According to r2SCAN+U, RbFeBP2O8(OH) (space group P2_1/c, No. 14) has a mean Bader charge (Rb) of 0.91 e, a mean Bader charge (Fe) of 2.06 e, a mean Bader charge (H) of 0.60 e, a mean Bader charge (B) of 2.45 e, a mean Bader charge (P) of 3.89 e and a mean Bader charge (O) of -1.53 e.

At the DFT-r2SCAN level, Sc4GeP2 (space group Cmcm, No. 63) shows a formation energy of -1.27 eV per atom.

According to DFT-r2SCAN, orthorhombic CaTiO3 (space group Pnma) has a mean Bader basin volume (Ca) of 11.3 Å³, a mean Bader basin volume (Ti) of 6.7 Å³ and a mean Bader basin volume (O) of 12.6 Å³.

At the r2SCAN+rVV10 level, BiInSe3 (space group R3m, No. 160) shows an electron density of states mass of 0.86 m_e, an effective density of conduction states at 300 K of 2e+19 per cm³, a distance to the next conduction band of 1.27 eV, a hole mass of 0.57 m_e, a hole density of states mass of 1.5 m_e and an effective density of valence states at 300 K of 4.6e+19 per cm³.

According to HISS, Cu2CdGeSe2Te2 (space group Fmm2, No. 42) has a calculated smallest direct gap of 0.918 eV.

According to DFT-r2SCAN, Mg6Zn5Ga (space group Cmmm, No. 65) has a plasma frequency of 8.07 eV, a rms Fermi velocity of 12.1 ×10⁵ m/s, a resistivity times mean free path of 9.62 ×10⁻¹⁶ Ω m², a lowest plasma frequency of 7.94 eV, a highest plasma frequency of 8.25 eV and a resistivity times mean free path along best axis of 9.37 ×10⁻¹⁶ Ω m².

At the DFT-r2SCAN level, Re4Al11 (space group P-1, No. 2) shows a nearest neighbours (Re–Al) of 2.46 Å and a nearest neighbours (Al–Al) of 2.59 Å.

At the DFT-r2SCAN level, the (101) surface of MgSnP2 (space group I-42d) (ending in half a plane of P over Mg, P and Sn) shows a filled surface states above valence top of 0.16 eV, an empty surface states below conduction bottom of 0.43 eV and a tensile surface stress averaged over directions of 2.1 N/m.

At the DFT-r2SCAN level, Be3CdHg3S7 (space group R3m, No. 160) shows a mean electron effective mass of 0.16 electron masses.

According to DFT-r2SCAN, Mg4CuZn (space group I422, No. 97) has an absorption of a small sphere in water (400 to 700 nm) of 9.2 μm²/μm³ and an absorption of a small sphere in water (700 to 1350 nm) of 1.4 μm²/μm³.

According to DFT-r2SCAN, CuIn5 (space group P4/mmm, No. 123) has a unscreened plasma energy of free electrons of 9.21 eV, a least unscreened plasma energy over polarisations of 8.97 eV, a lowest plasmon of 11.47 eV, a plasmonic quality −ε1/ε2 at 633 nm of 2.1, a sunlight absorbed by an opaque piece of 11 % and a daylight through a 10 nm film of 14 %.

According to DFT-r2SCAN, CeMnSi2 (space group Cmcm, No. 63) has an interband ε2 (3 eV) of 16 and an interband ε2 (5 eV) of 9.9.

At the DFT-r2SCAN level, BaSn2F10 (space group C2/c) shows a mean Bader charge (Ba) of 1.80 e, a mean Bader charge (Sn) of 2.84 e and a mean Bader charge (F) of -0.75 e.

At the r2SCAN+rVV10 level, La8P3Se4F (space group R-3m, No. 166) shows a wavelength (dip in reflectance) of 610 nm and a reflectance (dip in reflectance) of 9 %.

According to rev-vdW-DF2, GaAl3AsSb3 (space group Amm2) has a volume of 28.6 Å³ per atom.

At the DFT-r2SCAN level, SrMg2Ga (space group Cmcm) shows a nearest neighbours (Mg–Ga) of 2.85 Å and a nearest neighbours (Sr–Ga) of 3.29 Å.

According to DFT-HSE06, LuTiO3I (space group C2/m, No. 12) has a calculated band gap of 2.83 eV.

At the DFT-r2SCAN level, Mg3Ga (space group Pm-3m, No. 221) shows a shear modulus of 26.0 GPa, a Young's modulus of 65.8 GPa, a Poisson ratio of 0.27, a density of 2.95 g/cm³, a hydrostatic bulk modulus of 47.1 GPa and a universal anisotropy index of 0.14.

According to optB88-vdW, MgO2 (space group Pa-3) (-3% biaxial strain in the (001) plane) (remark: without LO-TO splitting) has a highest zone-center phonon frequency of 873 cm⁻¹.

At the DFT-r2SCAN level, LiAlSi (space group F-43m, No. 216) shows a calculated least direct gap of 1.97 eV.

According to r2SCAN+rVV10, C8H8DyNO9 (space group P-1, No. 2) has an electrons per atom (filled shells, C 2p) of 2.4, a band centre from the valence band top (filled shells, C 2p) of -5.62 eV, an electrons per atom (filled shells, O 2p) of 4.8 and a band centre from the valence band top (filled shells, O 2p) of -3.64 eV.

According to r2SCAN+rVV10, P6422 TaSi2(0001) on Imma BaAg2(011) has a work of separation of 1.51 J/m², a shortest distance across of 2.51 Å and a contact potential of 2.01 eV.

At the DFT-r2SCAN level, Bi2(SO4)(TeO3)2 (space group C2/c) shows a mean electron effective mass of 2.00 electron masses.

According to HSE06+SOC, electron carriers in AlAsO4 (space group I-4, No. 82) has a Seebeck coefficient at 900 K (doping 1e+18 per cm³) of -557 μV/K, a Seebeck coefficient at 900 K (doping 1e+19 per cm³) of -360 μV/K and a Seebeck coefficient at 900 K (doping 1e+20 per cm³) of -175 μV/K.

At the DFT-r2SCAN level, ilmenite-type NaBiO3 shows an energy above hull of 0.0 meV/atom, a cohesive energy of 3.65 eV/atom, a density of 6.49 g/cm³ and a formation energy with spin-orbit coupling of -1.186 eV/atom. In the lab, NaBiO3 (R-3) shows a density of 6.5 g/cm³ (given as relative density).

At the r2SCAN+rVV10 level, GaSI (space group Pca2_1, No. 29) shows an electron mass (along c) of 0.37 m_e, an electron mass (along b) of 0.59 m_e and an electron mass (along a) of 0.76 m_e.

At the DFT-r2SCAN level, PaPuGa6 (space group P-6m2, No. 187) shows a calculated band gap of 0.00 eV.

At the r2SCAN+rVV10 level, Pd_i^× in Pd5ZnP (space group P4/mmm, No. 123) (supercell size: 28 atoms) shows a density of states within about 0.4 eV of the Fermi level of 0.372 states/eV per atom.

According to DFT-r2SCAN, wurtzite CdS (uniaxial [1-100] strain of -1.5%) has a volume of 25.3 Å³ per atom. Experiment gives unstrained CdS (P63mc) a volume of 25.12 Å³/atom (diffraction).

According to DFT-r2SCAN, Ca2Pt3Sn5 (space group Cmc21) has a density of 9.49 g/cm³, an energy above competing phases of -35 meV/atom, a cohesive energy of 4.52 eV/atom and a states at Fermi level of 0.25 per eV per atom.

According to HSE06+SOC, Ge2As2Te5 (space group P-3m1) has a undoped Seebeck coefficient (a, 300 K) of -117 μV/K, a undoped Seebeck coefficient (a, 600 K) of -73 μV/K, a undoped Seebeck coefficient (a, 900 K) of -72 μV/K, a undoped Seebeck coefficient (c, 300 K) of 529 μV/K, a undoped Seebeck coefficient (c, 600 K) of 248 μV/K and a undoped Seebeck coefficient (c, 900 K) of 109 μV/K.

At the DFT-r2SCAN level, NbCo2Pt (space group P4/mmm) shows a volume of 13.2 Å³ per atom.